According to DFT-r2SCAN, Hf2TaNbC4 (P2/m) has a volume of 11.8 Å³ per atom. At the DFT-PBEsol level, Ga2P3ScZr6 (C2/m) shows a lowest optical phonon at the zone centre (negative if imaginary) of -74.76 cm⁻¹. According to DFT-HSE06, Mo3S4Se4W (P3m1) has a calculated band gap of 0.93 eV. At the RPBE level, the (110) surface of PrPd3S4 (Pm-3n) shows a surface energy of 0.60 J/m². At the r2SCAN+rVV10 level, Mg15O16Zn (Im-3m) shows a density of 3.85 g/cm³, an energy above competing phases of 4 meV/atom and a cohesive energy of 5.26 eV/atom. According to DFT-r2SCAN, GaNbO4 (Pnc2) has an elastic constant (C11) of 351 GPa, an elastic constant (C12) of 165 GPa, an elastic constant (C13) of 108 GPa, an elastic constant (C22) of 346 GPa, an elastic constant (C23) of 160 GPa and an elastic constant (C33) of 267 GPa. According to r2SCAN+rVV10, Cs2H4O6Te (C2/c) has an electron effective mass of 0.55 electron masses. At the DFT-r2SCAN level, NaS (R3m) shows a volume of 22.3 Å³ per atom. Experiment gives NaS (R-3m) a volume of 26.23 Å³/atom (diffraction). According to DFT-r2SCAN, LiCaP (Pnma) has a bulk modulus of 51 GPa. According to DFT-r2SCAN, Co13Ni16 (I-43m) has a bulk modulus of 214 GPa. According to DFT-r2SCAN, NbCuIn2 (P4/mmm) has a states at the Fermi level of 0.23 per eV per atom. According to DFT-r2SCAN, Ag6F12Zr (R-3) has a mean Bader charge (Ag) of 0.98 e, a mean Bader charge (Zr) of 2.87 e and a mean Bader charge (F) of -0.73 e.